DFT results

HSE06+D3 run on SiAsS (space group P-1, no. 2), 2D form, 4 layers (remark: doubtful: the cell may not be fully relaxed) finished: cleavage energy = 0.22 J/m²
r²SCAN run on RuCo2WP4 (space group P-6m2, no. 187) finished: formation energy = -0.47 eV per atom
r2SCAN+rVV10 run on Ba3Sb2P (space group P-62m, no. 189) finished: elastic constant (C11) = 52.9 GPa, elastic constant (C12) = 27.2 GPa, elastic constant (C13) = 22.9 GPa, elastic constant (C33) = 55.3 GPa, elastic constant (C44) = 21.8 GPa
r2SCAN and r2SCAN+rVV10 run on SnP2Se6 (space group R3, no. 146) (remark: signs depend on the cell's orientation) finished: Pockels coefficient (r33) = 4.70 pm/V, Pockels coefficient (r22) = -2.15 pm/V, Pockels coefficient (r11) = -0.24 pm/V, Pockels coefficient (r51) = 0.13 pm/V, Pockels coefficient (r41) = 0.11 pm/V, Pockels coefficient (r13) = 0.09 pm/V
r²SCAN run on MgHgS2 (space group R3m), at 300 K finished: median speed (heat carriers along the worst direction) = 1.5 km/s, median lifetime (heat carriers along the worst direction) = 60 ps
r2SCAN+U+rVV10 run on MnTlGe2Cl8 (space group P-1, no. 2) finished: hole mass (at 16° from [111]) = 1.5 m_e, hole mass (at 7° from [1−10]) = 2.8 m_e, hole mass (at 19° from [11−1]) = 2.9 m_e
r2SCAN, corrected for spin-orbit coupling run on potassium metatantalate (KTaO3) (space group Pm-3m, no. 221) finished: formation energy = -2.92 eV per atom; vs experiment: formation enthalpy = -1408 kJ/mol (perovskite, powder, calorimetry)
r²SCAN run on ordered Ba0.5Sr0.5Ga2O4 (space group Imm2, no. 44) finished: bulk over shear modulus = 2.06, longitudinal sound speed = 5.29 km/s, transverse sound speed = 2.87 km/s, mean sound speed = 3.21 km/s, Debye temperature = 390 K, minimum lattice thermal conductivity = 1.0 W/(m K)
r²SCAN run on MgRh2Al (space group P4/mmm) finished: colour CIELAB (L*) = 78, colour CIELAB (a*) = 1, colour CIELAB (b*) = 2, colour CIELAB (C*) = 3
r²SCAN run on Ca2MgIrO6 (space group P21/c) finished: Curie Weiss temperature = -278 K
r²SCAN run on Sr4Ti3Nb2O15 (space group R-3m), (01-18) surface finished: surface energy = 1.16 J/m²
AM05 run on Ru4RhNi (space group P3m1), at 2.5 GPa finished: density of states within about 0.2 eV of the Fermi level = 1.030 states/eV per atom
r²SCAN run on Pt3IrNb12 (space group Pmmm, no. 47) finished: width of hyperbolic range = 0.00 eV, mean interband ε2 from 800 to 2500 nm = 69
HSE run on Cd2Na14O9 (space group P-3, no. 147), V_Na, site 2c at 0 0 0.25 (remark: further charges may be stable) finished: transition level above valence band (0/-1) = 0.76 eV, transition level below conduction band (0/-1) = 2.12 eV
r2SCAN+U+rVV10 run on CuSeO4·5H2O (space group P-1, no. 2) finished: formation energy = -1.01 eV per atom; vs experiment: formation enthalpy = -1973.3 kJ/mol for CuSeO4(H2O)5, or -0.97391 eV/atom (single crystal, 298 K, solution calorimetry)
HSE06 with spin–orbit coupling run on ordered Mg0.25Hg0.25Cd0.5S (space group I-42m, no. 121), holes finished: highest power factor over relaxation time (300 K) = 17 ×10¹⁰ W/(m K² s), highest power factor over relaxation time (600 K) = 46 ×10¹⁰ W/(m K² s), highest power factor over relaxation time (900 K) = 74 ×10¹⁰ W/(m K² s)